DFT results

Na2CuSbCl6 (R3) by r2SCAN+rVV10 (remark: without LO-TO splitting) -> highest optical phonon frequency at Γ 274 cm⁻¹
hexagonal close-packed Re, biaxially strained by +1.2% in the (0001) plane by PET-OMAD-S (machine-learned potential) (remark: without LO-TO splitting) -> highest optical phonon frequency at Γ 150 cm⁻¹
D022 TaAl₃ by r2SCAN (remark: without LO-TO splitting) -> highest optical phonon frequency at Γ 369 cm⁻¹
monoclinic Hg₂Sb₃Cl (C2/c) by r2SCAN+rVV10 (remark: without LO-TO splitting) -> highest optical phonon frequency at Γ 186 cm⁻¹
fluorite-type SrCl₂ (Fm3̄m) by PET-OMat-S (machine-learned potential) (remark: without LO-TO splitting) -> highest optical phonon frequency at Γ 171 cm⁻¹
hcp Ti, biaxially strained by -0.8% in the (0001) plane by r2SCAN (remark: without LO-TO splitting) -> highest optical phonon frequency at Γ 172 cm⁻¹
rutile ZnF₂, biaxially strained by +2% in the (001) plane by PBEsol (remark: without LO-TO splitting) -> highest optical phonon frequency at Γ 486 cm⁻¹ [measured: unstrained ZnF2 (rutile, P42/mnm): highest zone-centre phonon 522 cm⁻¹ (single crystal, B2g mode)]
NiCuGa (P3m1) by PBEsol (remark: without LO-TO splitting) -> highest optical phonon frequency at Γ 259 cm⁻¹
diamond cubic Sn, at 2 gigapascals by PBEsol (remark: without LO-TO splitting) -> highest optical phonon frequency at Γ 194 cm⁻¹ [measured: Sn (alpha (diamond cubic), Fd-3m): highest zone-centre phonon 196.7 cm⁻¹ (film, 300 K, Raman mapping)]
hexagonal ScAuO₂ (P6₃/mmc) by PBEsol (remark: without LO-TO splitting) -> highest optical phonon frequency at Γ 692 cm⁻¹
rock-salt ScS (Fm-3m), at 5 GPa by PET-OMAD-S (machine-learned potential) (remark: without LO-TO splitting) -> highest optical phonon frequency at Γ 359 cm⁻¹
orthorhombic K₂PbO₃ (Cmc2₁) by HSE06 (remark: without LO-TO splitting) -> highest optical phonon frequency at Γ 612 cm⁻¹